Computed values

Task: estimate the r²SCAN result for Mo2CoRh [Pmmm].
Answer: Neel temperature 251 K, mean field temperature 379 K, Curie Weiss temperature -464 K, magnon bandwidth 207 meV, fastest magnon speed 110 km/s and slowest magnon speed 52 km/s

Task: estimate the r2SCAN+U result for CoMoO6Sr2 [P-1].
Answer: Neel temperature 11 K, mean field temperature 45 K, Curie Weiss temperature -52 K, magnon bandwidth 8.3 meV, fastest magnon speed 9.4 km/s and slowest magnon speed 0.25 km/s
Experiment gives CoMoO6Sr2 (I4/m) a Néel temperature of 36 K (for Co, of the Co moments, by neutron powder diffraction, on a polycrystal).

Task: estimate the r²SCAN result for Sr2Ag2IrO6 [C2/m].
Answer: Neel temperature 28 K, mean field temperature 56 K, Curie Weiss temperature -72 K, magnon bandwidth 11 meV and fastest magnon speed 7.8 km/s

Task: estimate the r2SCAN+U result for Mn3(SeO3)3·H2O [P-1].
Answer: Neel temperature 8.4 K, mean field temperature 27 K and Curie Weiss temperature -41 K
Experiment gives Mn3(SeO3)3·H2O (P-1) a Néel temperature of 15 K (roughly, by magnetic susceptibility and neutron diffraction) and a Curie-Weiss temperature of -52 K (from a fit above 100 K, by magnetic susceptibility).

Q: What does r2SCAN+U give for KMoO(P2O7) [P21/c]?
A: The Neel temperature is 0.90 K, the mean field temperature is 3.9 K, the Curie Weiss temperature is -3.2 K, the magnon bandwidth is 2.2 meV, the fastest magnon speed is 1.4 km/s and the slowest magnon speed is 0.13 km/s.

Q: What does r2SCAN+rVV10 give for BeGdRbS3 [Cmcm]?
A: The Neel temperature is 4.1 K, the mean field temperature is 9.8 K, the Curie Weiss temperature is -9.5 K, the magnon bandwidth is 0.73 meV and the fastest magnon speed is 0.42 km/s.

Q: What does r²SCAN give for Al2FeSSe3 [P1]?
A: The Neel temperature is 5.4 K, the mean field temperature is 9.6 K and the Curie Weiss temperature is -11 K.

Q: What does r2SCAN+U+rVV10 give for CaCl5LiMn [C2/c]?
A: The Neel temperature is 0.62 K, the mean field temperature is 1.1 K, the Curie Weiss temperature is -1.5 K, the magnon bandwidth is 0.13 meV, the fastest magnon speed is 0.090 km/s and the slowest magnon speed is 0.03 km/s.

Task: estimate the r2SCAN+U result for NiO4Se [Cmcm].
Answer: Neel temperature 26 K, mean field temperature 39 K and Curie Weiss temperature -56 K
Experiment gives it a Néel temperature of 27 K (orthorhombic).

Q: What does r²SCAN give for hexagonal Gd2O3 [P-3m1]?
A: The Neel temperature is 3.6 K, the mean field temperature is 9.2 K, the Curie Weiss temperature is -29 K, the magnon bandwidth is 1.4 meV, the fastest magnon speed is 0.58 km/s and the slowest magnon speed is 0.08 km/s.
In the lab, Gd2O3 (Ia-3) shows a Curie-Weiss temperature of -17 K. In the lab, Gd2O3 (cubic, Ia-3) shows a Néel temperature of 1.6 K (approximate).

Task: estimate the r2SCAN+U result for HgNi2F6 [P-31m].
Answer: Neel temperature 1.8 K, mean field temperature 2.8 K, Curie Weiss temperature -7.1 K, magnon bandwidth 0.94 meV, fastest magnon speed 0.36 km/s and slowest magnon speed 0.19 km/s

Q: What does r²SCAN give for AuNiV2 [P4/mmm] (remark: With all its spins parallel, the crystal lies 69 meV per spin above this order in r2SCAN, which is far less than in the model. So its spins don't follow the model, and none of these values can be relied on)?
A: The Neel temperature is 553 K, the mean field temperature is 779 K, the Curie Weiss temperature is -1070 K, the magnon bandwidth is 257 meV and the fastest magnon speed is 78 km/s.

Q: What does r²SCAN give for PdGaCrO6 [P42nm]?
A: The Neel temperature is 21 K, the mean field temperature is 29 K, the Curie Weiss temperature is -0.38 K, the magnon bandwidth is 26 meV, the fastest magnon speed is 4.4 km/s and the slowest magnon speed is 3.4 km/s.

Q: What does r2SCAN+U give for Co2O5P [C2/c]?
A: The Neel temperature is 297 K, the mean field temperature is 645 K, the Curie Weiss temperature is -456 K, the magnon bandwidth is 104 meV, the fastest magnon speed is 27 km/s and the slowest magnon speed is 9.6 km/s.

Task: estimate the r2SCAN+U result for rutile F2Fe [P4_2/mnm].
Answer: Neel temperature 58 K, mean field temperature 76 K, Curie Weiss temperature -73 K, magnon bandwidth 11 meV, fastest magnon speed 3.3 km/s and slowest magnon speed 2.5 km/s
Experiment gives it a Néel temperature of 78.4 K (rutile), a Curie-Weiss temperature of -117 K (rutile, Curie-Weiss fit above about 100 K) and a highest magnon energy of 9.79 meV (by inelastic neutron scattering).

Q: What does r2SCAN+U give for Ca2MoNa3O6 [C2/m]?
A: The Neel temperature is 5.2 K, the mean field temperature is 7.8 K, the Curie Weiss temperature is -1.9 K, the magnon bandwidth is 5.6 meV, the fastest magnon speed is 2.6 km/s and the slowest magnon speed is 0.66 km/s.